[lab-measured] LiH4SNO5 (Pbca, Z = 8, diffraction): cell volume = 902 Å³
[lab-measured] Nb3Rh (Pm-3n, 8 atoms per cell, diffraction): cell volume = 134 Å³
[lab-measured] Zn3P2 (tetragonal, Zn3P2 type (D5_9), P42/nmc, Z = 8, single crystal, single-crystal X-ray diffraction): cell volume = 755 Å³
[lab-measured] BiNa3 (Na3As type, P63/mmc, Z = 2): cell volume = 248 Å³
[lab-measured] CO2 (Pa-3, Z = 4, diffraction): cell volume = 178 Å³
[lab-measured] I (Cmce, 8 atoms per cell, 100 K, diffraction): cell volume = 329 Å³
[lab-measured] SiC (hexagonal, Mod. I, R3m, hexagonal axes, 30 atoms per cell): cell volume = 315 Å³
[lab-measured] ZrAs2 (orthorhombic Pnma, Pnma, Z = 4, Pnma setting, powder X-ray diffraction): cell volume = 227 Å³